## F5 Li2 Tl1 (space group Cmcm)
HSE06 results
computed E_g (direct): 4.87 eV
computed band-gap energy (incl. SOC): 4.83 eV
computed minimum direct band gap with spin-orbit coupling: 4.86 eV

## Sr2NiPtO6 (space group P21/c)
HSE06 results
computed E_g (direct): 0.61 eV

## Cr1 O12 Ti6 (space group P-1)
HSE06 results
computed E_g (direct): 1.33 eV

## Yb-124 (Ba2YbCu4O8)
HSE06 results
computed E_g (direct): 0.15 eV

## Be1 S3 Si1 (space group C222)
HSE06 results
computed E_g (direct): 3.33 eV

## Ca1 Cr2 Se4 (space group P2/m)
r²SCAN results
computed E_g (direct): 1.07 eV

## infinite-layer SrCuO2 (space group P4/mmm)
HSE06 results
computed E_g (direct): 2.83 eV
experiment: SrCuO2 (Cmcm): optical gap = 1.42 eV (roughly, for light polarised along the Cu–O chains, at 300 K, by optical absorption and photoreflectance, on a single crystal)

## Li2ScNpTe4 (space group P2/m)
HSE06 results
computed E_g (direct): 0.88 eV